DFT (r2SCAN) gives trigonal MoNbTaP$_{3}$ [P3m1] a density of electronic states g(E) within roughly 0.2 eV on either side of the Fermi level of 0.383 states/eV per atom, a G$_{H}$ of 133.1 GPa, an E$_{Hill}$ of 329.2 GPa, an elastic stiffness constant C$_{11}$ of 315.5 GPa, an elastic stiffness constant C$_{12}$ of 110.4 GPa and an elastic stiffness constant C$_{13}$ of 157.2 GPa.

DFT (PBEsol) gives MoSiAs [P4/nmm] a density of electronic states g(E) within roughly 0.2 eV on either side of the Fermi level of 0.571 states/eV per atom, a G$_{H}$ of 90.07 GPa, an E$_{Hill}$ of 231.2 GPa, an elastic stiffness constant C$_{11}$ of 250.8 GPa, an elastic stiffness constant C$_{12}$ of 154.4 GPa and an elastic stiffness constant C$_{13}$ of 120.7 GPa.

optB88-vdW gives γ-AlTi ((001) in-plane biaxial strain of +3%, no out-of-plane cell relaxation) a density of electronic states g(E) within roughly 0.2 eV on either side of the Fermi level of 0.945 states/eV per atom, an average band velocity magnitude at E$_{F}$ of 3.524 10⁵ m/s, an intraband plasma frequency ω$_{p}$ (isotropic average) of 4.563 eV, a basal-plane Drude plasma energy ħω_p of 4.764 eV, a c-axis unscreened plasma energy of 4.132 eV and a direction-averaged resistivity scaling figure of merit (ρ$_{0λ}$) of 9.442 10⁻¹⁶ Ω m².

vdW-DF-cx gives cubic In$_{2}$RhLi [Fm-3m] a density of electronic states g(E) within roughly 0.2 eV on either side of the Fermi level of 0.378 states/eV per atom and an average band velocity magnitude at E$_{F}$ of 8.880 10⁵ m/s.

DFT (PBE) gives hexagonal Ti$_{2}$CGe [P6$_{3}$/mmc] (same cell size and shape as Ti$_{2}$CS) (remark: doubtful) a density of electronic states g(E) within roughly 0.2 eV on either side of the Fermi level of 0.599 states/eV per atom.

DFT (PBEsol) predicts that rhombohedral WGeC$_{2}$ [R3m] (same cell size and shape as WSiC$_{2}$) has a density of electronic states g(E) within roughly 0.2 eV on either side of the Fermi level of 0.322 states/eV per atom, an average band velocity magnitude at E$_{F}$ of 4.315 10⁵ m/s, an intraband plasma frequency ω$_{p}$ (isotropic average) of 4.043 eV, a basal-plane Drude plasma energy ħω_p of 4.316 eV, a c-axis unscreened plasma energy of 3.432 eV and a direction-averaged resistivity scaling figure of merit (ρ$_{0λ}$) of 14.49 10⁻¹⁶ Ω m².

DFT (PBEsol) predicts that CsCl-type TlCa has a density of electronic states g(E) within roughly 0.2 eV on either side of the Fermi level of 0.471 states/eV per atom, an average band velocity magnitude at E$_{F}$ of 9.315 10⁵ m/s, a G$_{H}$ of 21.85 GPa, an E$_{Hill}$ of 54.89 GPa, an elastic stiffness constant C$_{11}$ of 53.45 GPa and an elastic stiffness constant C$_{12}$ of 29.52 GPa.

RPBE predicts that hexagonal Co$_{3}$Zr$_{3}$Ge$_{2}$Si [P-6] (same cell size and shape as Ti$_{3}$Co$_{3}$Ge$_{2}$Si) has a density of electronic states g(E) within roughly 0.2 eV on either side of the Fermi level of 0.626 states/eV per atom.

DFT (PBEsol) gives tetragonal SnSi$_{3}$ [P-4m2] (same cell size and shape as GeSi$_{3}$) a density of electronic states g(E) within roughly 0.2 eV on either side of the Fermi level of 0.032 states/eV per atom.

DFT (PBEsol) gives β1-NiZn [P4/mmm] a density of electronic states g(E) within roughly 0.2 eV on either side of the Fermi level of 0.295 states/eV per atom, an average band velocity magnitude at E$_{F}$ of 7.519 10⁵ m/s, an intraband plasma frequency ω$_{p}$ (isotropic average) of 6.389 eV, a basal-plane Drude plasma energy ħω_p of 5.483 eV, a c-axis unscreened plasma energy of 7.895 eV and a direction-averaged resistivity scaling figure of merit (ρ$_{0λ}$) of 9.665 10⁻¹⁶ Ω m².

DFT (LDA) gives the (100) surface of ZrTiSi2 [Pmn21] (3.7 Å film) a density of electronic states g(E) within roughly 0.2 eV on either side of the Fermi level of 0.772 states/eV per atom.

optB88-vdW gives face-centered cubic Ir (-3% (001) biaxial strain) a density of electronic states g(E) within roughly 0.2 eV on either side of the Fermi level of 0.937 states/eV per atom, an average band velocity magnitude at E$_{F}$ of 7.870 10⁵ m/s, an intraband plasma frequency ω$_{p}$ (isotropic average) of 10.82 eV, a basal-plane Drude plasma energy ħω_p of 10.65 eV, a c-axis unscreened plasma energy of 11.15 eV and a direction-averaged resistivity scaling figure of merit (ρ$_{0λ}$) of 3.602 10⁻¹⁶ Ω m². Experiment gives Ir (Fm-3m) a product of resistivity and mean free path of 3.8 10⁻¹⁶ Ω m² (film, 295 K, by Fuchs' model, Fuchs-Sondheimer fit of resistivity against thickness).